Computed values

AlZnRhNi in F-43m, no. 216
functional: r²SCAN
volume: 12.5 Å³/atom

inverse Heusler Mn2CoSi in F-43m
functional: r2SCAN+rVV10
volume: 11.1 Å³/atom

TaCoO4 in P2/c, no. 13
functional: r²SCAN
volume: 10.0 Å³/atom

thallous fluoride in F-43m, no. 216
functional: r2SCAN+rVV10
static permittivity: 7.7

Zn2CaAs2 in P-3m1, no. 164, on the lattice of CaZn2P2
functional: revPBE
mean electron mass: 0.31 m_e

HfBa2SbO6 in R3m, no. 160, gap: G0W0, wavelength: 589, thickness: 500
functional: an independent-particle absorption spectrum (r2SCAN, shifted to G0W0's gap)
calculated height of the onset of absorption above the band gap: 0.04 eV
refractive index at 589 nm: 2.13
birefringence at 589 nm: 0.029

SnIn2Au in P-6m2, no. 187, on the lattice of AuAg2Sn
functional: GGA-PBE
remark: doubtful
mean Fermi velocity: 10.70 10⁵ m/s

Sc2Ge2Te5 in P-3m1, no. 164, neutral Ge interstitial, 36-atom cell
functional: HSEsol
remark: doubtful: the step to a band edge, which was taken from another method's bands, may not hold here
calculated widest gap near the Fermi level: 0.252 eV
calculated gap between filled and empty levels: 0.000 eV

Mn2Li7O6F3 in C2/m, no. 12
functional: derived from harmonic phonons (r2SCAN+U, with PBEsol+U's Born charges)
harmonic heat capacity per volume at 298 K by r2SCAN+U: 3.78 MJ/(m³·K)

BeTa2 in I4/mcm, no. 140
functional: PET-OMAD-S (machine-learned potential)
remark: without LO-TO splitting
top optical phonon: 566 cm-1

coesite (silicon(IV) oxide)
functional: DD-r2SCANH
calculated band gap: 10.25 eV
lab value: SiO2 (amorphous, fused silica): band gap = 9.0 eV (298 K)

CoMnVB2 in Imm2, no. 44
functional: r²SCAN
bulk modulus: 242 GPa

zinc-blende CdTe in F-43m, +0.8% uniaxial strain along [110]
functional: WC
calculated band gap: 0.59 eV
lab value: unstrained CdTe (zincblende, F-43m): band gap = 1.56 eV (300 K)

BiSI in Pnma
functional: r2SCAN+rVV10
remark: without LO-TO splitting
top optical phonon: 283 cm-1
lab value: BiSI (Pnma): highest zone-centre phonon = 284 cm⁻¹ (film, Raman)

Ba2SrHf2SnO9 in P-3m1
functional: DD-r2SCANH with spin-orbit coupling
excess of the least direct gap over the band gap by DD-r2SCANH: 0.23 eV

NbVC2 in P-6m2, no. 187
functional: GGA-PBEsol
lowest optical phonon at the zone centre (negative if imaginary): 282.9 cm⁻¹
resistivity from phonons at 300 K (in the basal plane): 38.79 μΩ cm
resistivity from phonons at 300 K (along c): 13.82 μΩ cm
electron-phonon coupling constant λ: 1.080
electrons' mean free path at 300 K: 4.186 nm

HoCsS2 in I4/mcm, no. 140
functional: HSE
remark: 4f levels left out
calculated band gap: 3.53 eV

LiBaBi in P63/mmc
functional: GGA-PBEsol
elastic constant C13: 19.16 GPa
elastic constant C33: 39.31 GPa
elastic constant C44: 25.99 GPa
Poisson's ratio (Hill average): 0.193
longitudinal speed of sound in a polycrystal: 3.152 km/s
transverse speed of sound in a polycrystal: 1.944 km/s

TaNa2SbO6 in P2_1/m, no. 11
functional: r²SCAN
electronic permittivity: 4.12
lowest optical vibration at Γ: 87 cm⁻¹
highest vibration at Γ, with the longitudinal shift: 920 cm⁻¹
mean frequency of the polar vibrations: 138 cm⁻¹

BaYCuTe3 in Cmcm
functional: GGA-PBEsol
density: 6.24 g/cm³

indium mononitride, -0.5% uniaxial strain along [0001]
functional: PBEsol on HSE06 bands + SOC
remark: doubtful: the result may have an error that comes from the set-up or the analysis
electron mobility at 300 K (mean over directions): 5044 cm²/(V s)
electron mobility at 300 K (along the stress): 4429 cm²/(V s)
electron mobility at 300 K (across the stress, on average): 5351 cm²/(V s)
lab value: unstrained InN (P63mc): electron mobility = 3100 cm²/(V s) (300 K, Hall mobility, relatively pure samples)

AuSr in Pnma, no. 62, wavelength: 633, thickness: 10
functional: GGA-PBEsol
least plasma energy over polarisations: 3.07 eV
ratio of the second-greatest to the greatest of the three principal plasma energies: 0.90
reflectance at 633 nm: 61 %
plasmonic quality −ε1/ε2 at 633 nm: 0.78
lightness L*: 75
redness a*: 6

Nb3ErC4 in R-3m, no. 166
functional: r²SCAN
volume: 12.1 Å³/atom

VZnCs2F6 in Fm-3m, no. 225
functional: r2SCAN+U
calculated least direct gap: 2.76 eV